Q: What does r2SCAN give for wurtzite BeS (remark: signs depend on the cell's orientation)?
A: The ionic Pockels coefficient r33 is 1.06 pm/V, the ionic Pockels coefficient r13 is -0.40 pm/V and the ionic Pockels coefficient r51 is -0.33 pm/V.

Q: What does r2SCAN give for AlAuCuMg₃Y₃ [P6̄, hexagonal]?
A: The bare conduction-electron plasma energy E_p is 3.46 eV, the lowest of the three principal unscreened plasma energies is 2.14 eV, the lowest plasmon energy ħω_pl is 12.22 eV, the Q_LSP (−ε′/ε″) at 633 nm is 0.49, the solar absorptance of an opaque sample is 36 % and the visible light transmission (VLT) through a 10 nm film is 28 %.

Q: What does r2SCAN give for Na2LiYIn2S6 [C2/m]?
A: The net spin moment is 0.00 Bohr magnetons per atom.

Q: What does r2SCAN+U give for CrPO₄F [P1̄, triclinic]?
A: The number of electrons in occupied 2p states per F atom is 5.6 and the occupied F 2p band center relative to the valence band maximum is -4.06 eV.

Task: estimate the r2SCAN result for LiB₁₃C₂ [Imma, orthorhombic] (temperature: 600 K).
Answer: third-order anharmonic force in classically sampled thermal configurations as a percent of the harmonic force 18, four-phonon percentage of the total scattering rate of heat-carrying phonons 19 and percent of lattice heat conduction due to interband phonon tunneling 14

Q: What does r2SCAN+U give for Na₂CrSiO₇C [P2₁/m, monoclinic]?
A: The magnetic moment at the Cr site is 1.72 μB.

Task: estimate the HSE06 result for MgKSbBr₂Cl₄ [C2, monoclinic].
Answer: Voigt–Reuss–Hill shear modulus 5.60 GPa, VRH-averaged elastic modulus E 14.92 GPa, mixing enthalpy with respect to P312 KMgSbCl₆ and P312 KMgSbBr₆ -0.080 meV per atom, ν_H 0.333, longitudinal acoustic velocity (polycrystalline average) 2.822 km s⁻¹ and transverse sound velocity v_t of the polycrystalline aggregate 1.411 km s⁻¹

Task: estimate the HSE06 result for Sn on the Si site in glassy Si₃N₄ (mean of the individual site values) (remark: this method missed its lab check in oxides; a learned potential made the glass).
Answer: unrelaxed charge transition level from E_VBM, -1 → 0 in the -1 geometry 1.35 eV, vertical transition level (-1 → 0), depth below the conduction band minimum 2.87 eV, unrelaxed charge transition level from E_VBM, -1 → -2 in the -1 geometry 3.59 eV, vertical transition level (-1 → -2), depth below the conduction band minimum 0.63 eV, unrelaxed charge transition level from E_VBM, -2 → -1 in the -2 geometry 1.12 eV and vertical transition level (-2 → -1), depth below the conduction band minimum 3.05 eV

Task: estimate the PBEsol result for GaInZn₄O₇ [P6₃/mmc, hexagonal] (ε_biax = -3.6% in the (112̄0) plane) (remark: doubtful).
Answer: mean high-frequency relative permittivity 4.723 and isotropically averaged refractive index n(λ → ∞) 2.173

Q: What does HSE06 give for the (001) alpha-cristobalite SiO₂ surface [P4₁2₁2, tetragonal] (d_slab = 5.3 Å)?
A: The computed smallest direct gap is 5.266 eV.
In the lab, bulk SiO2 (P42/mnm) shows an optical gap of 8.75 eV (single crystal, 290 K, optical absorption threshold).

Q: What does r2SCAN+rVV10 give for RuBiLaO₅ [P1̄, triclinic] (non-spin-polarized)?
A: The volume per atom is 13.3 A^3/atom.

Q: What does HSE06 give for ScCoCa₃O₆ [R3̄c, rhombohedral]?
A: The computed band gap E_g is 4.62 eV.

Task: estimate the PBEsol result for RuNb₅ [P4/mmm, tetragonal] (uniaxially strained by +0.8% along [100]).
Answer: lowest optical-branch frequency at the BZ center (negative for an imaginary mode) 78.51 cm-1

Q: What does r2SCAN + spin-orbit coupling give for Al₂₀Cr₂La [Fd3̄m, cubic]?
A: The m_orb(Cr) for M ∥ a is -0.007 μB.

Q: What does r2SCAN + spin-orbit coupling give for Zn₄SeS₃ [R3m, rhombohedral]?
A: The spin splitting of the valence band is 0.00 meV and the magnitude of the conduction-band spin splitting is 0.00 meV.

Q: What does r2SCAN + spin-orbit coupling give for NbCu₃O₄ [I4̄2m, tetragonal] (remark: The undoped crystal's own electrons and holes change the coefficient by 10 μV/K or more up to 10²¹ per cm³ at 300 K, up to 10²¹ at 600 K and up to 10²¹ at 900 K, and the second set's often at heavier doping and lower temperature too. Those values, of which some even have their sign reversed, hang on the overlap, and on giving electrons and holes the same relaxation time. r2SCAN can close a real gap. HSE06 gives these bands a gap of 1.35 eV)?
A: The Seebeck coefficient at zero doping and 300 K with 1/τ(E) ∝ DOS(E) is -71 μV/K, the Seebeck coefficient at zero doping and 600 K with 1/τ(E) ∝ DOS(E) is -76 μV/K and the Seebeck coefficient at zero doping and 900 K with 1/τ(E) ∝ DOS(E) is -75 μV/K.

Q: What does r2SCAN give for Pt₉FeV₂ [P4/mmm, tetragonal]?
A: The shortest V–Pt bond length is 2.72 Å, the shortest Fe–Pt bond length is 2.75 Å and the shortest Pt–Pt distance is 2.75 Å.

Q: What does r2SCAN give for Ag4Sb3S8 [R-3m]?
A: The hyperbolic window width is 0.00 eV and the average imaginary part of the interband relative permittivity (800–2500 nm) is 2.6.

Task: estimate the r2SCAN result for the (301) surface of V5Si3 [I4/mcm].
Answer: surface energy γ 2.73 J m⁻²

Task: estimate the r2SCAN with HSE06 band edges result for an O monovacancy in beta-CaB₄O₇ (2a (0, 0.78, 0.6), allowed μ_i giving the lowest defect ΔH_f).
Answer: formation energy E_f of the defect with charge +2 for a Fermi level at the top of the valence band -5.50 eV, formation energy E_f of the defect with charge +1 for a Fermi level at the top of the valence band -1.16 eV, formation energy E_f of the defect with charge 0 for a Fermi level at the top of the valence band 2.43 eV, formation energy E_f of the defect with charge -1 for a Fermi level at the top of the valence band 8.28 eV, formation energy E_f of the defect with charge -2 for a Fermi level at the top of the valence band 14.55 eV and formation energy E_f of the defect with charge -3 for a Fermi level at the top of the valence band 23.20 eV

Task: estimate the r2SCAN result for La2Ta2O7F2 [C2/m].
Answer: electron effective mass 2.90 m_e

Task: estimate the r2SCAN result for SrBa₂F₆ [Immm, orthorhombic] (temperature: 300 K).
Answer: phonon frequency below which 50% of the heat is carried 46 cm-1 and phonon frequency below which 90% of the heat is carried 120 cm-1

Task: estimate the r2SCAN result for SnZr₂Sb₂ [P4/mbm, tetragonal].
Answer: number of electrons in occupied 5s states per Sb atom 1.6, centroid of the occupied Sb 5s PDOS (E_F = 0) -9.78 eV, number of electrons in occupied 5p states per Sb atom 3.5 and centroid of the occupied Sb 5p PDOS (E_F = 0) -3.17 eV

Task: estimate the r2SCAN result for cubic double perovskite OsLuBa₂O₆.
Answer: paramagnetic Curie–Weiss temperature -385 K

Q: What does r2SCAN+rVV10 with HSE06 band edges give for a S monovacancy in AgLaBaSe₂S [Cmcm, orthorhombic] (remark: further charges may be stable)?
A: The zero-phonon line (ZPL) for electron capture at q = +2 is 1.36 eV, the relaxation energy for electron capture in charge state +2 is 0.43 eV, the average phonon energy for electron capture in charge state +2 is 15 meV, the Huang–Rhys factor S (lower bound, electron capture, q = +2) is 29.2, the classical energy barrier to non-radiative electron capture by the defect in charge state +2 is 0.51 eV and the peak photon energy emitted if electron capture by the +2 charge state is radiative is 0.93 eV.

Task: estimate the r2SCAN+rVV10 with HSE06 band edges result for InF₃(011̄2) on Se(101̄0), coincidence cell 2.
Answer: valence band discontinuity ΔE_v (positive if higher in InF₃) -4.94 eV and conduction band discontinuity ΔE_c (positive if higher in InF₃) -0.0768 eV

Task: estimate the PBEsol result for Ga₃Nd₃Ge₂O₁₀S₃ [P6̄2c, hexagonal].
Answer: formation energy per atom -2.18 eV per atom

Q: What does r2SCAN give for SnRu₂Si [P4/mmm, tetragonal]?
A: The average Ru Bader charge is -0.66 e, the average Sn Bader charge is 0.58 e and the average Si Bader charge is 0.74 e.

Q: What does r2SCAN+rVV10 with HSE06 band edges give for AlN(101̄0) on 6H SiC(101̄0)?
A: The valence band discontinuity ΔE_v (positive if higher in AlN) is -1.87 eV and the conduction band discontinuity ΔE_c (positive if higher in AlN) is 0.864 eV.

Task: estimate the r2SCAN result for SnSr₃Ge₃ [Cmcm, orthorhombic].
Answer: electric field gradient V_zz at Sn -24.9 ×10²¹ V/m² and tin electric field gradient (EFG) asymmetry parameter 0.19

Task: estimate the PBEsol result for Hg₂BeTeSe₂ [Cmc2₁, orthorhombic].
Answer: maximum phonon frequency at Γ (simulation cell) 500.1 cm-1, mixing enthalpy with respect to Cmc21 BeHg₂Te₃ and Cmc21 BeHg₂Se₃ 14.48 meV per atom and direction-averaged hole mass m_h (harmonic mean) 0.121 m_e

Q: What does r2SCAN give for V₂BC [Cmcm, orthorhombic]?
A: The electronic density of states at the Fermi level N(E_F) is 0.49 per eV per atom.